When rhombohedral ZnTcF6 in R-3 is calculated with DFT (r2SCAN), the per-atom electron population of the occupied Zn(3d) states is 9.9, the Zn 3d-band center vs. VBM (occupied states) is -4.33 eV, the per-atom electron population of the occupied Tc(4d) states is 4.5, the Tc 4d-band center vs. VBM (occupied states) is -3.25 eV, the per-atom electron population of the occupied F(2p) states is 5.6 and the F 2p-band center vs. VBM (occupied states) is -4.30 eV.
We ran DFT (r2SCAN) on orthorhombic Hf2RuIr in Cmcm and found that its CIELAB lightness L* is 75, its a* value is 1, its b* is 2 and its CIELAB chroma is 3.
When orthorhombic MgV2O6 in Amm2 is calculated with DFT (r2SCAN) (remark: without LO-TO splitting), the maximum zone-center phonon frequency (no LO-TO splitting) is 1076 1/cm. When MgV2O6 (monoclinic brannerite-type, C2/m) is measured, the highest zone-centre phonon is 922 cm⁻¹ (powder, 300 K, Raman).
We ran DFT (r2SCAN) on orthorhombic Zr2NbAl in Cmcm and found that its elastic shear modulus is 41.7 GPa, its elastic modulus is 112 GPa, its Poisson's ratio is 0.34, its ρ is 6.34 g cm⁻³, its B is 118 GPa and its elastic anisotropy (universal index) is 0.40.
We ran r²SCAN with HSE06 band edges on lithium at the magnesium position in orthorhombic Mg2GeSiN4 in Pmn21 (defect formation energy minimized over growth conditions) (remark: further charges may be stable) and found that its formation energy at the VBM for charge state +1 is 2.37 eV, its formation energy at the VBM for charge state 0 is 2.08 eV and its formation energy at the VBM for charge state -1 is 3.21 eV.
We ran DFT (r2SCAN) on orthorhombic Zr8Co2IrCu in C222 and found that its DOS at EF with SOC is 1.02 per eV per atom and its cohesive energy including spin-orbit coupling is 5.64 eV/atom.
When rhombohedral UH2Cl2 in R-3m is calculated with r²SCAN+rVV10, the bulk interlayer spacing is 6.98 Å and the minimum interatomic separation between neighbouring layers is 3.63 Å.
When Sc6Al2CN in Fm-3m (+2.4% uniaxial strain along [111]) is calculated with MS1, the mean atomic volume is 18.3 Å³ per atom.